DFT results

Al4 W1 (space group No. 8) by HSE06+D3 => enthalpy of formation -0.2 eV per atom
Zn2Si2PSbAs2 (space group C2) by PET-MAD-S 1.6+D3(BJ) (machine-learned potential) => enthalpy of formation -0.2 eV per atom
Hf5 N3 Sc1 (space group No. 12) by r2SCAN => enthalpy of formation -1.3 eV per atom
Ge8 Mn1 Mo7 Si8 (space group No. 107) by r2SCAN => enthalpy of formation -0.2 eV per atom
monoclinic libethenite (Cu₂(PO₄)(OH)) by r²SCAN+U => enthalpy of formation -1.6 eV per atom; vs experiment: Cu2(PO4)(OH) (Pnnm): formation enthalpy -1384 kJ/mol (powder, 298.15 K, acid-solution calorimetry in 5 N HCl)
As2 In6 P1 Sb3 (space group No. 1) by r2SCAN => enthalpy of formation -0.3 eV per atom
In1 N1 Ti4 (space group No. 63) by r2SCAN => enthalpy of formation -0.8 eV per atom
Cu3 Li4 Na7 Sn1 Te9 (space group No. 20) by HSEsol => enthalpy of formation -0.8 eV per atom
B2 Ba2 Ca1 S3 Se3 (space group No. 1) by LDA (remark: doubtful: it includes the strain energy of another functional's geometry) => enthalpy of formation -1.3 eV per atom
Al1 Mg1 Mn2 (space group No. 225) by r2SCAN => enthalpy of formation -0.1 eV per atom
Cl6 Cu2 K2 Na1 (space group No. 12) by r²SCAN+U+rVV10 => enthalpy of formation -1.5 eV per atom
Fe3 Ni2 Th1 (space group No. 191) by r2SCAN => enthalpy of formation -0.1 eV per atom